Simulation summary

| formula | space group | experiment | theory | remark | result |
|---|---|---|---|---|---|
| Al8SiO14 | Cm | - | HSE06 | - | computed smallest direct gap 5.23 eV |
| MoN2F4 | P-1 | - | HSE06 | - | computed smallest direct gap 2.34 eV |
| C16H13BrO4 | P-1 | - | HSE06 | - | computed smallest direct gap 3.53 eV; computed band gap including spin-orbit coupling 3.50 eV |
| NaAgPtF6 | P-31c | - | HSE06 | - | computed smallest direct gap 3.64 eV; computed band gap including spin-orbit coupling 3.57 eV; computed direct band gap with SOC 3.65 eV |
| Mg3VO4 | P2/c | - | HSE06 | - | computed smallest direct gap 3.38 eV |
| Eu3GdO4Cl4 | Pmm2 | - | HSE06 | - | computed smallest direct gap 2.61 eV |
| 1T-VS2 | - | - | HSE06 | - | computed smallest direct gap 0.83 eV |
| Fe5O8 | P4_32_12 | - | r²SCAN+U | - | computed smallest direct gap 0.20 eV |
| Rb3NdTm2Se6 | C2/m | - | HSE06 | 4f levels left out | computed smallest direct gap 3.21 eV |
| BaMnS3 | C2/c | - | r²SCAN | - | computed smallest direct gap 0.50 eV |
| ZnAl2SiN4 | Pmn21 | - | HSE06 | - | computed smallest direct gap 5.39 eV |
| SnMoO5 | P2_1/c | - | r²SCAN+rVV10 | - | computed smallest direct gap 2.72 eV |
| SrGa2O4 | P2_1/c | SrGa2O4 (phase not stated): optical gap = 4.7 eV (optical absorption) | HSE06 | - | computed smallest direct gap 4.53 eV; computed band gap including spin-orbit coupling 4.53 eV |
| monoclinic Cu2GeS3 | - | band gap = 1.65 eV (powder, 295 K, quantum-efficiency edge), density = 4.36 g/cm³ | HSE06 | - | computed smallest direct gap 1.35 eV; calculated density 4.39 g/cc; decomposition energy (negative if stable) -27 meV atom⁻¹ |
| LiAc3Co2O9 | P-3m1 | - | HSE06 | - | computed smallest direct gap 2.58 eV; computed band gap including spin-orbit coupling 2.11 eV |
| VSb3(PO4)6 | R3 | - | HSE06 | - | computed smallest direct gap 2.94 eV; computed band gap including spin-orbit coupling 2.93 eV |
| NaYbS2 | R-3m | - | HSEsol | - | computed smallest direct gap 2.16 eV |
| RbKH2Br4 | I422 | - | HSE06 | - | computed smallest direct gap 5.73 eV; computed band gap including spin-orbit coupling 5.55 eV; computed direct band gap with SOC 5.55 eV |
| Li2BeBr4 | I-42m | - | HSE06 | - | computed smallest direct gap 6.43 eV; computed band gap including spin-orbit coupling 6.32 eV |
| CdI2-type SiS2 | P-3m1 | SiS2 (orthorhombic, Ibam): density = 2.04 g/cm³ | HSE06+D3 | - | computed smallest direct gap 2.89 eV; calculated density 2.97 g/cc; decomposition energy (negative if stable) 39 meV atom⁻¹ |
| Li3AsSe4 | I-42m | - | HSE06 | - | computed smallest direct gap 2.42 eV |
| RbLiAc2O4 | Cmcm | - | HSE06 | - | computed smallest direct gap 4.48 eV; computed band gap including spin-orbit coupling 4.09 eV; computed direct band gap with SOC 4.38 eV |
| Rb3Ag2GaSeS3 | P21/c | - | HSE06 | - | computed smallest direct gap 2.90 eV |
| MgAl2TeSe3 | P1 | - | HSE06 | - | computed smallest direct gap 3.25 eV; computed band gap including spin-orbit coupling 3.12 eV; computed direct band gap with SOC 3.12 eV |
| FrMgNiF6 | Imma | - | r²SCAN+U | - | computed smallest direct gap 1.24 eV; computed band gap including spin-orbit coupling 1.23 eV |
| EuSnI4 | C2/m | - | r²SCAN+rVV10 | - | computed smallest direct gap 0.67 eV; computed band gap including spin-orbit coupling 0.33 eV |
| BaBi2O6 | P-31m | optical gap = 2.6 eV (diffuse reflectance), band gap = 1.93 eV (PbSb2O6 type) | HSE06 | - | computed smallest direct gap 2.86 eV; computed band gap including spin-orbit coupling 2.85 eV; computed direct band gap with SOC 2.87 eV |
| Cs3Ce2BiSe6 | C2/m | - | HSE06 | - | computed smallest direct gap 3.32 eV |
| CsRbNaF3 | P2_1/m | - | HSE06 | - | computed smallest direct gap 7.57 eV; computed band gap including spin-orbit coupling 7.56 eV |
| DyCrTeO6 | P-31c | - | HSE06 | 4f levels left out | computed smallest direct gap 4.66 eV; computed band gap including spin-orbit coupling 4.48 eV |
| SnS2 | I-42d | SnS2 (P-3m1): smallest direct gap = 2.88 eV (optical measurement) | HSE06 | - | computed smallest direct gap 2.97 eV |
| SnB4O7 | Pmn2_1 | density = 4.44 g/cm³ (β, calculated from X-ray cell) | HSE06 | - | computed smallest direct gap 5.42 eV; computed band gap including spin-orbit coupling 4.73 eV; calculated density 4.45 g/cc; decomposition energy (negative if stable) 10 meV atom⁻¹ |